HeFeF3 (No. 221)
functional: r2SCAN+U
calculated density: 3.36 g/cm3

Y3Ge5 (P-62c)
functional: r²SCAN
calculated density: 6.08 g/cm3
energy above the lowest-energy combination of other phases: -15 meV per atom
atomization energy per atom: 4.74 eV/atom
total DOS at the Fermi energy: 0.22 per eV per atom

palladium
functional: PBE
density of electronic states g(E) within roughly 0.2 eV on either side of the Fermi level: 2.248 states/eV per atom
mean carrier speed at the Fermi energy: 2.745 10⁵ m/s
free-carrier plasma energy averaged over all directions: 7.035 eV
orientation-averaged ρλ product: 4.324 10⁻¹⁶ Ω m²
experimental value: plasma energy 5.46 eV (Drude fit by eye to infrared optical constants)

I-copper tungsten sulfide
functional: HSE06+D3
E_form: -0.40 eV/atom

Li3S (P63/m)
functional: r²SCAN
calculated density: 1.44 g/cm3
atomization energy per atom: 2.94 eV/atom
total DOS at the Fermi energy: 0.072 per eV per atom

ZrAu2Hg (No. 225)
functional: r²SCAN
calculated density: 14.86 g/cm3
atomization energy per atom: 3.64 eV/atom
total DOS at the Fermi energy: 0.375 per eV per atom

half-Heusler LiAlSi, at 10 GPa
functional: PBEsol
lowest zone-center optical phonon frequency (negative if imaginary): 401.8 cm⁻¹

KNaAl2S4 (P21)
functional: r2SCAN+rVV10
calculated minimum direct band gap: 4.22 eV

Cs2ZrSb2 (No. 72)
functional: r²SCAN
mean atomic volume: 48.1 Å³ per atom

Ba2Zr5O9 (P4/mmm)
functional: r²SCAN
calculated density: 6.14 g/cm3
energy above the lowest-energy combination of other phases: 114 meV per atom
atomization energy per atom: 6.85 eV/atom
total DOS at the Fermi energy: 0.22 per eV per atom

fluorite-type PtGa2 (Fm-3m), -1% biaxial strain in the (110) plane
functional: PBEsol
remark: doubtful
elastic strain energy: 1.696 meV per atom

CsV2HS2 (P4/mmm)
functional: r2SCAN+rVV10
calculated E_gap: 0.33 eV